crystal & space group & case & method & remark & volume per atom [Å³ per atom] & lab value \\
\hline
K2CrPu2Se6 & C2/m & - & r2SCAN+rVV10 & - & 29 & - \\
rubidium hexachlorozirconate & R$\bar{3}$, no. 148 & - & PET-MAD-S 1.6+D3(BJ) (machine-learned potential) & - & 29 & Rb2ZrCl6 (Fm-3m): volume 29.29 Å³/atom (diffraction) \\
Ag7SeS2F2 & Imm2 & - & r2SCAN & - & 20 & - \\
Ca$_{3}$GaN$_{3}$ & P6$_{3}$/m, no. 176 & - & r2SCAN & - & 16 & - \\
Hf3Zr2WN6 & P3m1 & - & HISS & - & 11 & - \\
Ra4Au3 & C2/m & - & r2SCAN & - & 46 & - \\
NiAs-type platinum monobismuthide & - & - & r2SCAN+rVV10 & - & 23 & volume 22.13 Å³/atom (diffraction) \\
HfTiGe2Te2 & P4mm & - & LDA & - & 19 & - \\
WAl3 & C2/m & - & r2SCAN & - & 15 & - \\
FeSiO3 & Pbca & - & HSE06+D3 & D3 may have made this false & 11 & volume 10.94 Å³/atom (297 K, diffraction) \\
In$_{3}$Ga$_{3}$P$_{5}$As & P3m1, no. 156 & ε_[1$\bar{1}$00] = -2%, uniaxial & r2SCAN & - & 23 & - \\
MgFeTi$_{4}$O$_{10}$ & Amm2, no. 38 & - & r2SCAN+U & - & 12 & - \\
TaPO$_{5}$ & P4/nmm, no. 129 & at p = 20 GPa & PET-OMAD-S (machine-learned potential) & - & 11 & TaPO5 (P21/c) at ambient pressure: volume 14.08 Å³/atom (diffraction) \\
lithium telluride & P4/nmm, no. 129 & - & WC & - & 21 & Li2Te (Fm-3m): volume 22.93 Å³/atom (diffraction) \\
Zr$_{2}$Ta$_{2}$GaB$_{6}$ & R$\bar{3}$m, no. 166 & - & r2SCAN & - & 11 & - \\
Nd$_{2}$ScSi$_{2}$ & P4/mbm, no. 127 & - & r2SCAN & - & 24 & - \\
KYGe$_{2}$O$_{6}$ & C2/c, no. 15 & - & r2SCAN & - & 14 & - \\
Zn$_{5}$Ir$_{6}$Al & Immm, no. 71 & ε_[100] = +2%, uniaxial & HSE06 & - & 14 & - \\
tetragonal silver indium sulfide & - & +2.25% (001) biaxial strain & r2SCAN & - & 25 & unstrained AgInS2 (I-42d): volume 24.16 Å³/atom (diffraction) \\
ScZrSnN & P$\bar{6}$m2, no. 187 & - & PBEsol & - & 17 & - \\
Mg$_{2}$SeS & P$\bar{4}$m2, no. 115 & ε_[100] = -1%, uniaxial & PBEsol+D3(BJ) & - & 23 & - \\
AuIn$_{3}$O$_{6}$ & P$\bar{1}$, no. 2 & - & r2SCAN & - & 12 & - \\
Y$_{4}$CuIr$_{3}$ & Im$\bar{3}$m, no. 229 & - & PBEsol & - & 20 & - \\
HfSn$_{4}$Se$_{10}$ & P$\bar{3}$m1, no. 164 & -0.75% (0001) biaxial strain & rev-vdW-DF2 & - & 26 & - \\